DFT results

zircon-type lutetium phosphate in I4₁/amd by PBEsol → elastic constant C33 381.6 GPa, elastic constant C44 81.57 GPa, Poisson's ratio (Hill average) 0.301, longitudinal speed of sound in a polycrystal 6.230 km/s, transverse speed of sound in a polycrystal 3.325 km/s, elastic Debye temperature 490.6 K; vs lab value: C33 382 GPa (Brillouin scattering), C44 84.6 GPa (Brillouin scattering), Poisson's ratio 0.31 (Hill average of elastic constants measured by Brillouin scattering), longitudinal speed of sound 6.396 km/s (single crystal, Hill average of earlier measured single-crystal elastic constants), transverse speed of sound 3.351 km/s (single crystal, Hill average of earlier measured single-crystal elastic constants), Debye temperature 495 K (as a Hill average, from the elastic constants)
ordered PtGe₀.₅Si₀.₅, (100)-oriented film, thickness t ≈ 7 Å (ordered-cell indices), Ti substitution at the outermost Ge sites by PBE → calculated band gap 0.00 eV
cubic sodium in Im-3m, shear strain of +4.5% between the [110] and [001] directions by SevenNet-l3i5 (machine-learned potential) → energy relative to the unstrained cell 1.000 meV/atom, shear stress 0.195 GPa
rhombohedral RaPtF₆ in R-3, temperature: 300 by Boltzmann equation in PET-MAD, on a structure that the potential relaxed and DFT didn't → mean lattice thermal conductivity at 300 K by the Boltzmann equation in a learned potential 2.14 W/(m K), lattice thermal conductivity in its best direction at 300 K by the Boltzmann equation in a learned potential 3.34 W/(m K), lattice thermal conductivity in its worst direction at 300 K by the Boltzmann equation in a learned potential 1.54 W/(m K), ratio of the best direction's lattice thermal conductivity to the worst's at 300 K by the Boltzmann equation in a learned potential 2.17, mean lattice thermal conductivity with one isotope of each element at 300 K by the Boltzmann equation in a learned potential 2.14 W/(m K), mean width of the phonons, as a share of their frequency, at 300 K by the Boltzmann equation in a learned potential 3.3 %
orthorhombic ordered Sn₀.₅Si₀.₅O₂ in Cmmm by r2SCAN → energy of formation -2.30 eV/atom
trigonal TiMo₂ in P-3m1 by PBEsol → elastic constant C13 179.5 GPa, elastic constant C33 274.1 GPa, elastic constant C44 85.40 GPa, Drude plasma energy (mean over directions) 6.145 eV, Drude plasma energy (in the basal plane) 6.050 eV, Drude plasma energy (along c) 6.333 eV
α-zirconium nitride iodide by HSE06+D3 → calculated band gap 2.18 eV
orthorhombic neodymium cuprate in Cmce by r2SCAN → volume 13.1 Å³/atom; vs lab value: Nd2CuO4 (I4/mmm): volume 13.57 Å³/atom (293 K, diffraction)